Simulation summary

When Zn2NaKAs2 in P-3m1, #164 is calculated with r²SCAN, the net magnetic moment μ is 0.00 μB per atom. When NiCoSe2 in P-4m2 (double counting: fixed, kelvin: 600) is calculated with PBEsol+DMFT at 600 K with a fixed double counting, paramagnetic, the Eg (DMFT, paramagnetic) is 0.0 eV, the m*/m_band (DMFT) is 1.6, the γ per formula unit (DMFT) is 24.0 mJ/(mol K²), the largest dynamically screened local magnetic moment along a single axis in the paramagnetic phase (DMFT) is 0.7 Bohr magnetons and the largest instantaneous local magnetic moment along one axis from DMFT is 1.64 Bohr magnetons. When AcTeI in P4/nmm, #129 is calculated with r²SCAN+rVV10, the density is 7.24 g/cm^3, the ΔE vs. competing phases is 106 meV/atom and the energy of cohesion is 4.38 eV/atom. We ran r²SCAN on Ca10V6O25 in P-6 and found that its static dielectric constant κ is 10.3. We ran r²SCAN on AlGaNi in F-43m, #216 and found that its density is 5.81 g/cm^3, its ΔE vs. competing phases is 80 meV/atom, its energy of cohesion is 4.09 eV/atom and its Fermi-level density of states is 0.40 per eV per atom. When a sheet of CdI2-type platinum diselenide (1L) is calculated with PBE+D3(BJ), the cleaving energy is 0.66 J/m2. We ran r²SCAN on AuSnAs in C2 and found that its net magnetic moment μ is 0.00 μB per atom. When CdSi4P4Cl2 in P-3m1, #164 is calculated with r²SCAN+rVV10, the density is 2.94 g/cm^3, the ΔE vs. competing phases is 24 meV/atom and the energy of cohesion is 3.89 eV/atom. We ran GGA-PBE on monoclinic europium diiodide and found that its density is 5.24 g/cm^3, its ΔE vs. competing phases is 32 meV/atom and its energy of cohesion is 3.13 eV/atom. Measurements on it find a density of 5.5 g/cm³ (monoclinic, 298 K). We ran r²SCAN on Al2NiGd in Cmcm, #63 and found that its shear modulus G is 53 GPa and its E is 134 GPa. When ZnKH3 in Pm-3m, #221 is calculated with r²SCAN, the E_f is -0.12 eV/atom. We ran GGA-PBE on CuNaRb2Cl4 in Fddd, #70 and found that its E_f is -1.48 eV/atom. When PdNi in P4/nmm, #129 is calculated with r²SCAN, the density is 10.64 g/cm^3, the ΔE vs. competing phases is 43 meV/atom, the energy of cohesion is 4.35 eV/atom and the Fermi-level density of states is 0.85 per eV per atom. When NiPtAg2 in P3m1, #156 is calculated with PW91, the DOS within ~0.2 eV of EF is 1.000 states/eV per atom, the mean Fermi velocity ⟨vF⟩ is 3.132 10⁵ m/s, the spin polarization near EF is -59.72 % and the highest spin moment of any atom is 0.704 Bohr magnetons. We ran PBE+D3(BJ) on a sheet of Bi2Te2S in R3m, #160 (2 monolayers) and found that its cleaving energy is 0.50 J/m2. We ran r²SCAN+U+rVV10 on ReVBr2Cl4 in C2, #5 and found that its net magnetic moment μ is 0.00 μB per atom. When a sheet of rhombohedral bismuth(III) telluride (1L) is calculated with PET-OMat-S+D3(BJ) (machine-learned potential), the cleaving energy is 0.40 J/m2. When Co2RuMo in P4/mmm, #123 is calculated with GGA-PBEsol (remark: without LO-TO splitting), the highest phonon wavenumber at q = 0 (without LO–TO splitting) is 238 cm⁻¹. When a sheet of HfSTe (two layers, turned 180°, Te over Te) is calculated with optB86b-vdW, the DOS within ~0.2 eV of EF is 0.228 states/eV per atom. We ran HSE06+D3 on lanthanum copper oxyselenide in P4/nmm, #129 and found that its net magnetic moment μ is 0.00 μB per atom. When AcSe in Fm-3m is calculated with GGA-PBE, the volume is 31.5 Å³ per atom. We ran r²SCAN on Hf2TiSb in I4/mcm and found that its volume is 20.6 Å³ per atom. When lead palladium oxide in Imma, #74 is calculated with r²SCAN, the volume is 15.2 Å³ per atom. In experiments on it, the volume is 15.05 Å³/atom (diffraction). When stannite Cu2ZnSiS4 in I-42m is calculated with r²SCAN, the density is 4.05 g/cm^3, the ΔE vs. competing phases is -12 meV/atom and the energy of cohesion is 3.89 eV/atom. In the lab, Cu2ZnSiS4 (orthorhombic wurtz-stannite, Pmn21) shows a density of 3.97 g/cm³ (calculated from X-ray cell).